Calculated properties

Calculations on tetragonal Ge2SiC (space group P-4m2, tetragonal) ((001) plane strained biaxially by +3%) with GFN1-xTB (tight binding) yield a density of states within about 0.2 eV of the Fermi energy of 0.084 states/eV per atom, an E_strain of 14.88 meV atom⁻¹ and a mean in-plane stress σ∥ (positive = tensile) of 4.307 GPa.
With r2SCAN+rVV10, we obtain for triclinic CuMo3Se4 (space group P-1, triclinic) a cell volume per atom of 19 Å³/atom.
Calculations on a trigonal HgCd2S2Se(11-20) slab (space group P3m1, trigonal) (film 6.4 angstroms in thickness) with HSE yield a surface electron affinity χ of 4.1 eV.
With a learned potential, which relaxed it where DFT didn't, we obtain for TaNbSn (space group Cmcm) a volume after relaxation with a machine-learning potential only of 18.77 Å³/atom, a MLIP formation energy of the MLIP-relaxed structure of -0.177 eV/atom and an energy above the hull after geometry optimization with a machine-learning force field alone of 28 meV atom⁻¹.
With r2SCAN+rVV10, we obtain for tetragonal TlBi3O4Br2 (space group P4/mmm, tetragonal) a cell volume per atom of 20 Å³/atom.
Calculations on tetragonal PbVO3 (space group P4/nmm, tetragonal) with r²SCAN yield a ΔHf of -1.9 eV/atom.
Calculations on monoclinic Os2SbS3 (space group C2/m, monoclinic) with r²SCAN yield a ΔHf of -0.3 eV/atom.
Calculations on a free-standing 2D crystal of monoclinic Hf3S4Se2 (space group Cm, monoclinic) (1L) with PBE+D3(BJ) yield a cleaving energy of 0.4 J/m^2.
Calculations on CsHg2ScCl6 (space group C2/m) with r2SCAN+rVV10 yield a maximum zone-center phonon frequency without the nonanalytic correction of 303 cm^-1, a wavenumber of the most intense Raman band in the 120–400 cm⁻¹ region of 155 cm^-1, a Raman scattering efficiency of the strongest peak in the 120–400 cm⁻¹ range of 447.0 10⁻⁹ per cm and steradian, a total Raman scattering efficiency in the 120–400 cm⁻¹ range (excluding LO modes) of 1371.9 10⁻⁹ per cm and steradian and an integrated intensity of the dominant Raman line in the 120 to 400 cm⁻¹ window normalised to the sum over all lines above 50 cm⁻¹ (LO lines excluded) of 31 %.
With GGA-PBEsol, we obtain for B2SbP (space group P-4m2) an isotropic aggregate VS of 4.725 km s⁻¹ and an elastic-constant Debye temperature TD of 635.0 K.
Calculations on orthorhombic ThCrB4 (space group Pbam, orthorhombic) with r²SCAN yield a calculated density of 8.43 g/cm3, a decomposition energy ΔEd (compound minus competing phases) of -17 meV atom⁻¹, an energy of cohesion of 6.27 eV/atom and a D(EF) of 0.22 per eV per atom.
With r2SCAN+rVV10, we obtain for enargite-type Cu3PSe4 a reaction energy for release of solid selenium of 0.24 eV per Se atom and a relative mass loss Δm/m0 for the first Se removal step of 34.3 %.
With r2SCAN+U, we obtain for monoclinic CuMnF4 (space group P21, monoclinic) a calculated density of 4.77 g/cm3 and a decomposition energy ΔEd (compound minus competing phases) of 17 meV atom⁻¹.
Experiment gives Th2N2Te (I4/mmm) a density of 9.44 g/cm³ ((Na0.25Bi0.75)2O2Cl type, X-ray density). Calculations on tetragonal Th2N2Te (space group I4/mmm, tetragonal) with r2SCAN+rVV10 yield a calculated density of 9.42 g/cm3, a decomposition energy ΔEd (compound minus competing phases) of -360 meV atom⁻¹ and an energy of cohesion of 7.08 eV/atom.
With r²SCAN, we obtain for rhombohedral RbNaNb2O6 (space group R3m, rhombohedral) a cell volume per atom of 13 Å³/atom.
Calculations on LiNbF6 (space group R-3) with r²SCAN yield a calculated density of 3.33 g/cm3, a decomposition energy ΔEd (compound minus competing phases) of -84 meV atom⁻¹ and an energy of cohesion of 5.04 eV/atom.
With isotropic Eliashberg theory in PBEsol, we obtain for rhombohedral La2SI (space group R-3m, rhombohedral) an isotropic Migdal–Eliashberg critical temperature of 0.9 K.
Calculations on tetragonal WGeC2 (space group P-4m2, tetragonal) with SCAN yield a density of states within about 0.2 eV of the Fermi energy of 0.455 states/eV per atom and a mean carrier speed at the Fermi energy of 5.806 10⁵ m/s.
Calculations on tetragonal LaCo2PtAl5 (space group I4mm, tetragonal) with r²SCAN yield a ΔHf of -0.7 eV/atom.
With Boltzmann equation in PET-OMat, on a structure that the potential relaxed and DFT didn't, we obtain for orthorhombic Pa2UO8 (space group Cmmm, orthorhombic) (temperature: 300) a mean phonon thermal conductivity κph at room temperature from the Peierls-Boltzmann equation with a learned interatomic potential of 6.26 W/(m K), a lattice thermal conductivity along the most conductive direction at room temperature from the Boltzmann transport equation with a machine-learned potential of 9.67 W/(m K), a lowest directional lattice thermal conductivity at room temperature from the Boltzmann transport equation with a machine-learning interatomic potential of 4.18 W/(m K), an anisotropy factor κ_lat(max)/κ_lat(min) at room temperature from the BTE with MLIP force constants of 2.31, an average isotopically pure lattice thermal conductivity at room temperature (BTE, machine-learning potential) of 6.26 W/(m K) and a mode-averaged relative phonon linewidth ⟨Γ/ω⟩ (MLFF + BTE, 300 K) of 4.4 %.
With r²SCAN, we obtain for Li2MgCd (space group Fm-3m) a spectral bandwidth of optical hyperbolicity of 0.00 eV, a C*ab of 8, a lightness in CIE L*a*b* colour space of 86, a color coordinate a* of 1, a b* component in CIE L*a*b* color space of -8 and a smallest principal plasma frequency ħω_p of 7.42 eV.
Calculations on trigonal Mg2Zr2S5 (space group P-3m1, trigonal) with r²SCAN yield a solar-weighted absorptance of a planar surface of 72 %, a −ε′/ε″ (633 nm) of 0.00 and a R at 633 nm of 14 %.
In experiments on undoped LiO (P63/mmc), the optical gap is 3.0 eV (powder, 295 K, UV/Vis diffuse reflectance). Calculations on N substituting for O (site 2 of 2) in LiO (space group P-62m) (1 in 18) with GGA-PBE yield a calculated widest band gap in the vicinity of the Fermi level of 1.015 eV and a calculated energy gap between occupied and unoccupied states of 0.000 eV.
Calculations on tetragonal Cd2ZnSe3 (space group I-4m2, tetragonal) with GGA-PBEsol (remark: without LO-TO splitting) yield a highest optical phonon frequency at Γ of 205 cm^-1.
With PBEsol, at 300 K with vibrations, we obtain for tetragonal Nd2BiN (space group P4/nmm, tetragonal) a mean atomic volume at room temperature from the PBEsol functional with lattice vibrations of 25.60 Å³/atom.
Calculations on rhombohedral Ba2PBr (space group R-3m, rhombohedral) with r²SCAN yield a modulus of rigidity (G) of 17 GPa and a Young's modulus E of 42 GPa.
With WC, we obtain for trigonal RuRh (space group P-3m1, trigonal) a density of states within about 0.2 eV of the Fermi energy of 0.997 states/eV per atom and a mean carrier speed at the Fermi energy of 4.648 10⁵ m/s.
With r²SCAN, we obtain for monoclinic KNbWO6 (space group Cc, monoclinic) an electronic dielectric constant of 4.27, a lowest optic-mode frequency ω_opt,min of 35 cm^-1, a wavenumber of the highest vibrational mode at the Brillouin zone center with TO–LO splitting of 974 cm^-1, a highest principal index of refraction of 2.12 and a maximum principal-axis Born charge Z* for Nb of 10.95 e.
With r²SCAN, we obtain for L12 AuCu3 (space group Pm-3m) a density of states within about 0.4 eV of the Fermi energy of 0.261 states/eV per atom.
With GGA-PBE, we obtain for tetragonal ZrTaC2 (space group P4/mmm, tetragonal) a density of states within about 0.2 eV of the Fermi energy of 0.288 states/eV per atom, a mean carrier speed at the Fermi energy of 7.383 10⁵ m/s, a direction-averaged Drude plasma frequency of 6.283 eV, a basal-plane Drude plasma energy ħω_p of 6.171 eV, a Drude plasma energy ħω_p along the c axis of 6.503 eV and a ⟨ρλ⟩ (orientational average) of 9.982 10⁻¹⁶ Ω m².
Calculations on diamond (C), doped with 10^19.9 cm⁻³ B, grown at 1700 °C with HSE (25% exact exchange, 33% in cubic BN) defect energies in mass action yield a decimal logarithm of the hole number density per cubic centimetre of 18.57, a log₁₀ solid solubility (cm⁻³) of 19.82 and a supersaturation of the dopant of 0.0568 eV.
In the lab, Al4C3 (R-3m) shows a highest zone-centre phonon of 864 cm⁻¹ (the highest of six Raman-active modes, at room temperature, by Raman spectroscopy, on a powder). With GGA-PBEsol, we obtain for rhombohedral Al4C3 (under 5 GPa pressure) (remark: without LO-TO splitting) a highest optical phonon frequency at Γ of 887 cm^-1.